## holmium orthoferrite in Pnma, no. 62
BLYP results
unit-cell edge length a: 5.856 angstrom
b: 7.529 angstrom
lattice constant c: 5.291 angstrom
experiment: a = 5.582, b = 7.585, c = 5.268 Å (orthorhombic perovskite, 7 K, Pnma setting, powder X-ray diffraction, on the paper's own axes)

## CdBH5 in C2/c, no. 15
HSE results
calculated bandgap energy: 3.57 eV

## TaSe4 in P4/mcc, no. 124, (110) surface, thickness t = 12.5 Å
HSE results
DOS near EF (about ±0.2 eV): 0.170 states/eV per atom

## Pr3Os4Ge13 in Pm-3n, no. 223
r²SCAN results
formation energy per atom: -0.31 eV per atom

## a-SiO2–Al2O3–Y2O3 (64.9 mol% SiO2, 21.6 mol% Al2O3, 13.5 mol% Y2O3)
r2SCAN+rVV10 results
remark: a learned potential made the glass
Cahill-Pohl minimum thermal conductivity at 300 K: 1.1 W m⁻¹ K⁻¹
κ_min (Cahill-Pohl, high-T limit): 1.2 W m⁻¹ K⁻¹
longitudinal acoustic (LA) sound velocity vLA: 5.83 km/s
transverse sound velocity: 3.32 km/s

## Ni3Cu4Zn2 in C2/m
r²SCAN results
free-carrier plasma energy without interband screening: 6.18 eV
lowest plasmon energy: 11.04 eV
Q_LSP (−ε′/ε″) at 633 nm: 0.46
αs (opaque sample): 33 %
light transmittance τv of a 10 nm layer: 27 %
width of the hyperbolic frequency range: 0.00 eV

## Ni9Si4B2 in I-42m, no. 121
r²SCAN results
mean interband ε″ (800–2500 nm): 30

## a-HfO2–Al2O3–Sc2O3–MgO (65.9 mol% HfO2, 12.8 mol% Al2O3, 9.1 mol% Sc2O3, 12.2 mol% MgO)
r²SCAN results
remark: a learned potential made the glass
static dielectric constant: 17.550

## AgMgF6 in P-1, no. 2
HSE results
max. abs. magnetic moment per Ag atom (within atomic spheres): 0.41 μB
max. abs. magnetic moment per F atom (within atomic spheres): 0.22 μB

## W2CoIr5 in Amm2, no. 38
r²SCAN results
electron occupation of the 5d subshell per tungsten atom: 4.9
centre of gravity of the occupied W 5d states with respect to the Fermi energy: -3.96 eV
electron occupation of the 3d subshell per cobalt atom: 7.7
centre of gravity of the occupied Co 3d states with respect to the Fermi energy: -2.75 eV
electron occupation of the 5d subshell per iridium atom: 7.9
centre of gravity of the occupied Ir 5d states with respect to the Fermi energy: -4.14 eV

## Mg3Y6AlIn2 in Immm, no. 71
r²SCAN results
density ρ: 4.586 g/cm³
average nearest-neighbour interatomic distance: 3.203 angstrom
unit-cell edge length a: 5.276 angstrom
b: 7.480 angstrom
lattice constant c: 15.83 angstrom
average distance from Al to its 8 nearest neighbors: 3.188 angstrom

## La5In4Ge in P4/mmm, no. 123
r²SCAN results
free-carrier plasma frequency: 3.03 eV
Fermi velocity vF (rms): 4.60 ×10⁵ m/s
bulk resistivity × electron mean free path: 30.2 ×10⁻¹⁶ Ω m²
ħω_p,min: 2.97 eV
ωp,max: 3.06 eV
ρλ along the most favorable axis: 26.6 ×10⁻¹⁶ Ω m²